compound, symmetry, system, measured, functional, remark, result
triclinic C14H13BrF4N2O, "P-1, #2", -, -, r²SCAN+rVV10, -, "N 2p orbital occupancy per atom 3.5; nitrogen 2p band centre (filled states only, valence band top at zero) -4.12 eV; Br 4p orbital occupancy per atom 4.9; bromine 4p band centre (filled states only, valence band top at zero) -2.54 eV; F 2p orbital occupancy per atom 5.2; fluorine 2p band centre (filled states only, valence band top at zero) -6.40 eV"
c-indium oxide, -, V(O)-Zr(In) associate, -, DFT (r2SCAN), -, "relative energy of the most stable configuration found at 3.83 Å separation (q = +3, closest pair set to zero) -0.32 eV; relative energy of the most stable configuration found at 4.03 Å separation (q = +3, closest pair set to zero) -0.43 eV; relative energy of the most stable configuration found at 4.28 Å separation (q = +3, closest pair set to zero) -0.48 eV; relative energy of the most stable configuration found at 4.3 Å separation (q = +3, closest pair set to zero) -0.49 eV; relative energy of the most stable configuration found at 4.31 Å separation (q = +3, closest pair set to zero) -0.37 eV; relative energy of the most stable configuration found at 4.34 Å separation (q = +3, closest pair set to zero) -0.36 eV"
Sc2Mn5AlB2, P4/mbm, -, -, DFT (r2SCAN), -, formation energy -0.33 eV atom⁻¹
Zr2SeS3, Pmn21, -, -, r²SCAN + SOC, -, magnitude of the valence-band spin splitting 6 meV; valence-band spin-splitting constant 0.25 eV Å; conduction-band spin splitting 0.00 meV; linear spin-splitting coefficient of the conduction band 0.10 eV Å
zincblende magnesium telluride, -, +1% biaxial strain in the (110) plane, unstrained MgTe (P63mc): volume 32.42 Å³/atom (diffraction), PET-MAD-S 1.6 (machine-learned potential), -, cell volume per atom 34.1 Å³ per atom
cubic titanium iridium germanide (TiIrGe), "F-43m, #216", -, -, LDA (VWN), -, electronic DOS in a window of about ±0.2 eV centered on the Fermi energy 1.542 states/eV per atom; mean Fermi speed 2.177 10⁵ m/s
cubic erbium cadmium sulfide (Er2CdS4), "Fd-3m, #227", -, -, r²SCAN shifted to the HSE06 gap, 4f levels left out, n∞ 2.33; electronic part of the relative permittivity (εel) 5.44; optical constant n at 589 nm 2.50; direct absorption edge (α = 1 μm⁻¹) 2.40 eV; calculated absorption onset relative to the band gap 0.30 eV; direct absorption edge (α = 10 μm⁻¹) 3.90 eV
FeAs2O, Pmc21, -, -, r²SCAN+rVV10, -, exfoliation energy per unit area 20.9 meV Å⁻²; E_exfoliation 54 meV per atom; exfoliation energy from a more stable stacking 24.5 meV Å⁻²; ionization potential (IP) of the isolated layer 4.43 eV; monolayer electron affinity χ 3.56 eV
orthorhombic Mg-Rh-Ir compound Mg8RhIr2, "Immm, #71", -, -, DFT (r2SCAN), -, ρλ figure of merit along the worst transport axis 25.3 ×10⁻¹⁶ Ω m²
triclinic GaPSeS3, "P1, #1", Mg(Ga), -, r²SCAN with HSE06 band edges, further charges may be stable, ZPL energy for electron capture by the 0 charge state 2.40 eV; Franck-Condon shift dFC for capture of an electron by a center of charge 0 0.44 eV; average vibrational quantum for electron capture by a centre of charge 0 42 meV; lower bound on the Huang–Rhys factor S for electron capture in charge state 0 10.5; classical nonradiative multiphonon (NMP) barrier for electron capture in charge state 0 2.21 eV; peak emission energy Eem for electron capture at charge 0 (if radiative) 1.96 eV
cubic radium fluoride (RaF2), "Fm-3m, #225", -, -, DFT (r2SCAN), -, "F 2p orbital occupancy per atom 5.8; fluorine 2p band centre (filled states only, valence band top at zero) -0.57 eV"
ZrCoAs, F-43m, -2.4% biaxial strain in the (001) plane, -, hybrid DFT (HSE06), -, cell volume per atom 15.5 Å³ per atom
monoclinic Ga2B2AsBi3, "C2, #5", -, -, hybrid DFT (HSE06), -, formation energy 0.31 eV atom⁻¹
elpasolite (NH4)2NaCrF6, -, -, -, r²SCAN+U, -, net spin moment 0.17 μB per atom
monoclinic Pb3GeO5, "P2_1, #4", "Bi(Pb), site 2a at 0.48 0.25 0.05", -, r²SCAN with HSE06 band edges, -, donor level (+/0) above Ev 2.87 eV; donor level (+/0) below Ec 0.44 eV
monoclinic SrGeAs2O8, "C2/m, #12", on the lattice of BaGeAs2O8, -, hybrid DFT (HSE06), -, calculated band gap Eg 4.80 eV